The electron affinity of the Cu atom is 1.24 eV. Br's electron affinity is 3.36 eV. For Ag, the electron affinity is 1.30 eV. The electron affinity of Tl is 0.32 eV.